First-principles data

Within HSE06 with r2SCAN's spin-orbit shift, a WSTe/HfSe2 van der Waals heterostructure (remark: unreliable, as it has next to no gap) is found to have a theoretical band gap E_g of HfSe2 of 1.13 eV and a theoretical band gap E_g of WSTe of 1.65 eV.

Within GW (G0W0 from r2SCAN), Ca2Bi2Se5 in P-3m1, trigonal is found to have a theoretical E_gap of 1.6 eV.

LiTl3O2 in C2/m, monoclinic was studied in HSE06, where its theoretical minimum vertical gap between the valence and conduction bands equals 1.39 eV, its theoretical E_g (with SOC) equals 1.12 eV and its theoretical smallest direct gap including spin–orbit coupling (SOC) equals 1.35 eV.

Pnma ZrGe(001) on P63/mmc MnTe(10-10) was studied in r2SCAN+rVV10, where its shortest interfacial contact distance equals 2.60 angstrom and its interfacial dipole shift equals -0.849 eV.

Within r²SCAN, BaPtO3 in C2/m, monoclinic is found to have a conduction-band density-of-states effective mass of 3.8 m_e, a conduction band effective density of states N_c at 300 K of 1.9e+20 cm⁻³, a ΔE to next CB of 0.09 eV, a m_h of 2.6 m_e, a hole density-of-states effective mass of 5.3 m_e and an effective density of states in the valence band at 300 K of 3e+20 cm⁻³.

Within r²SCAN, Zr3InN in C2/m, monoclinic is found to have an interband contribution to ε_2 at 0.5 eV of 59, an interband contribution to ε_2 at 0.75 eV of 38, an interband contribution to ε_2 at 1 eV of 32, an interband contribution to ε_2 at 1.25 eV of 29, an interband contribution to ε_2 at 1.5 eV of 25 and an interband contribution to ε_2 at 2 eV of 20.

Within BEEF-vdW, Mg8Pt4Pd2ZnAu in P2/m, monoclinic is found to have a density of electronic states g(E) within roughly 0.4 eV on either side of the Fermi level of 0.351 states/eV per atom.

Holes in the valence band of MgZn2Te3 in Cc, monoclinic was studied in r2SCAN + spin-orbit coupling, where its Seebeck coefficient (1e+18 cm⁻³ doping, 900 K) equals 639 uV/K, its Seebeck coefficient (1e+19 cm⁻³ doping, 900 K) equals 441 uV/K, its Seebeck coefficient (1e+20 cm⁻³ doping, 900 K) equals 249 uV/K and its Seebeck coefficient (1e+21 cm⁻³ doping, 900 K) equals 93 uV/K.

La12In20O47Te in P1, triclinic was studied in DD-r2SCANH with spin-orbit coupling, where its theoretical E_gap equals 3.0 eV.

Within r2SCAN with HSE06 band edges, an Al-on-Hg antisite (AlHg) in AgHg2AlS4 in I-42m, tetragonal is found to have a (+1/0) CTL above the VBM of 1.56 eV and a (+1/0) CTL below the CBM of 0.01 eV.

Sr2CdO2Br2 in C2/m was studied in r²SCAN, where its V/N equals 23 Å3/atom.

Within r²SCAN, ZnGeO3 in C2/c, monoclinic (at 300 K) is found to have a median group velocity of heat-carrying phonons along the direction of lowest thermal conductivity of 1.8 km s⁻¹ and a τ_median of heat carriers along the axis of smallest κ of 5.3 ps.

Ba(VO)2(AsO4)2 in Cc was studied in r2SCAN+U, where its conduction-band density-of-states effective mass equals 6.3 m_e, its conduction band effective density of states N_c at 300 K equals 4e+20 cm⁻³, its energy separation to the next conduction band of the same spin equals 0.00 eV, its hole density-of-states effective mass equals 20 m_e, its effective density of states in the valence band at 300 K equals 2.3e+21 cm⁻³ and its separation of the two highest valence bands in the VBM spin channel equals 0.05 eV.

Within r2SCAN + spin-orbit coupling, electrons as charge carriers in KBrF4 in I4/mcm, tetragonal is found to have a Seebeck coefficient (1e+18 cm⁻³ doping, 600 K) of -640 uV/K, a Seebeck coefficient (1e+19 cm⁻³ doping, 600 K) of -443 uV/K, a Seebeck coefficient (1e+20 cm⁻³ doping, 600 K) of -250 uV/K and a Seebeck coefficient (1e+21 cm⁻³ doping, 600 K) of -94 uV/K.

Within r2SCAN + spin-orbit coupling, holes in the valence band of Sr3Sc4O9 in R3, rhombohedral (remark: The holes are so heavy that they may hop rather than move in bands, which the calculation assumes) is found to have a Seebeck coefficient (1e+18 cm⁻³ doping, 900 K) of 891 uV/K, a Seebeck coefficient (1e+19 cm⁻³ doping, 900 K) of 692 uV/K, a Seebeck coefficient (1e+20 cm⁻³ doping, 900 K) of 494 uV/K and a Seebeck coefficient (1e+21 cm⁻³ doping, 900 K) of 297 uV/K.

Within r2SCAN+rVV10, Cs2HgGeTe4 in Fddd is found to have a ΔE vs. competing phases of 1 meV/atom.

Within r²SCAN, L12 ZrRh3 is found to have an interband contribution to ε_2 at 0.5 eV of 12, an interband contribution to ε_2 at 0.75 eV of 32, an interband contribution to ε_2 at 1 eV of 63, an interband contribution to ε_2 at 1.25 eV of 49, an interband contribution to ε_2 at 1.5 eV of 36 and an interband contribution to ε_2 at 2 eV of 19.

Within r²SCAN, RuNb8Mo3O32 in P1, triclinic is found to have a shear modulus G of 54 GPa and a modulus of elasticity of 143 GPa.

LaNiSi2 in Cmcm, orthorhombic was studied in r²SCAN, where its plasma energy ħω_p along a equals 4.5 eV, its plasma frequency along the b axis equals 3.2 eV and its ω_p (E ∥ c) equals 5.0 eV.

Ti2Pd9Cu in P4/mmm was studied in r²SCAN, where its hyperbolic bandwidth equals 0.00 eV and its mean imaginary dielectric constant ε₂ due to interband transitions at wavelengths of 800 to 2500 nm equals 36.

AuInGeSe3 in Cmcm, orthorhombic was studied in r²SCAN, where its hull distance equals 101 meV/atom, its cohesion energy equals 3.21 eV atom⁻¹, its theoretical density equals 7.12 g/cm^3 and its formation energy with SOC equals -0.325 eV atom⁻¹.

Within r²SCAN, Zr4BiAs2P in P-6m2, hexagonal is found to have a hyperbolic bandwidth of 0.00 eV and a mean imaginary dielectric constant ε₂ due to interband transitions at wavelengths of 800 to 2500 nm of 38.

Within r2SCAN with HSE06 band edges, a vacancy on the Sc sublattice (VSc) in ordered Sc0.25Al0.75N in Cm, monoclinic (remark: further charges may be stable) is found to have a full width at half maximum of the emission band at 300 K for hole capture at charge -2 of 0.47 eV.

Within PET-MAD-S 1.6+D3(BJ) (machine-learned potential), brookite TiO2 (+1.5% uniaxial strain along [100]) is found to have a V/N of 11 Å3/atom. Experiment gives unstrained TiO2 (Pbca) a volume of 10.72 Å³/atom (diffraction).

BaAuO2 in C2/m, monoclinic was studied in r²SCAN, where its hull distance equals 54 meV/atom, its cohesion energy equals 4.42 eV atom⁻¹, its theoretical density equals 8.42 g/cm^3 and its formation energy with SOC equals -1.641 eV atom⁻¹.

The (010) surface of Ga3Al2N2Sb3 in Cm (5.7 Å film) was studied in PBEsol, where its theoretical lowest direct band-gap energy E_dir equals 0.523 eV.

Within PBE0-1/3, K4Ag3AuZr2S8 in C2, monoclinic (+1.6% uniaxial strain along [001], other dimensions held) is found to have a theoretical lowest direct band-gap energy E_dir of 3.842 eV.

C7H10O5 in P1, triclinic was studied in r2SCAN+rVV10, where its occupation n_2p per C atom equals 2.6, its occupied C 2p band centre relative to the VBM equals -5.12 eV, its occupation n_1s per H atom equals 0.6, its occupied H 1s band centre relative to the VBM equals -5.42 eV, its occupation n_2p per O atom equals 4.6 and its occupied O 2p band centre relative to the VBM equals -3.65 eV.

SrNS4 in P-1, triclinic was studied in WC, where its V/N equals 20 Å3/atom.

Within r²SCAN, MnAu6Ge in I4/mmm, tetragonal is found to have a fractional change in magnetic moment per fractional change in volume of 0.31 and a bulk modulus under hydrostatic loading of 114 GPa.

Ca4PtAgAu2 in R-3m, rhombohedral was studied in r²SCAN, where its interband contribution to ε_2 at 3 eV equals 6.7 and its interband contribution to ε_2 at 5 eV equals 5.2.

Within r2SCAN+rVV10, Cu(111) deposited on orthorhombic perovskite-type NaTaO3(001) (remark: this method failed a lab check: a work of adhesion's change between two substrates) is found to have a work of separation W_sep of 0.85 J/m², a W_ad (capped at 2γ_metal) of 0.85 J/m² and a Young–Dupré contact angle of 123 °.